Computed values

Calculations on Fr2LiBiI6 in Fm-3m with r2SCAN+rVV10 yield a calculated least direct gap of 2.68 eV, a calculated band gap with spin-orbit coupling of 1.58 eV and a calculated least direct gap with spin-orbit coupling of 1.58 eV.
With r2SCAN+rVV10, we obtain for C$_{12}$H$_{18}$Br$_2$ in P2$_1$/c, No. 14 a calculated least direct gap of 4.67 eV.
With GW (G₀W₀@r2SCAN), we obtain for Cd$_2$MgTe$_4$Zn in I$\bar{4}$, No. 82 a calculated least direct gap of 2.51 eV, a quasiparticle weight at valence top of 0.78, a quasiparticle weight at conduction bottom of 0.80, a calculated band gap with spin-orbit coupling of 2.25 eV and a calculated least direct gap with spin-orbit coupling of 2.25 eV.
With DFT-r2SCAN, we obtain for O$_5$SrTi$_2$ in Cmcm, No. 63 a calculated least direct gap of 2.77 eV.
With DFT-HSE06, we obtain for Ca3Al2O6 in I4/mmm a calculated least direct gap of 4.40 eV.
Calculations on AlClSe in C2/m, No. 12 with DFT-HSE06 yield a calculated least direct gap of 4.29 eV and a calculated band gap with spin-orbit coupling of 4.20 eV.
Calculations on F$_6$K$_2$MoNa in Fm$\bar{3}$m, No. 225 with DFT-HSE06 yield a calculated least direct gap of 4.49 eV.
With DFT-r2SCAN, we obtain for As$_2$Ba$_2$O$_8$Pb in R$\bar{3}$m, No. 166 a calculated least direct gap of 4.69 eV.
Calculations on Br$_2$InRb in P4/mmm, No. 123 with DFT-HSE06 yield a calculated least direct gap of 2.30 eV and a calculated band gap with spin-orbit coupling of 2.26 eV.
With DFT-r2SCAN, we obtain for Al$_2$FeSb$_3$ in P3m1, No. 156 a calculated least direct gap of 0.37 eV.
Calculations on Sr2CdGe2OS6 in P-421m (on the r2SCAN structure) with DFT-HSE06 yield a calculated least direct gap of 3.65 eV. In the lab, it shows a band gap of 3.13 eV (tetragonal).
Calculations on O$_2$Si in C2/m, No. 12 with DFT-HSE06 yield a calculated least direct gap of 7.65 eV and a calculated band gap with spin-orbit coupling of 7.65 eV. When O2Si (P42/mnm) is measured, the optical gap is 8.75 eV (single crystal, 290 K, optical absorption threshold). When O2Si (amorphous) is measured, the band gap is 8.9 eV (approximate).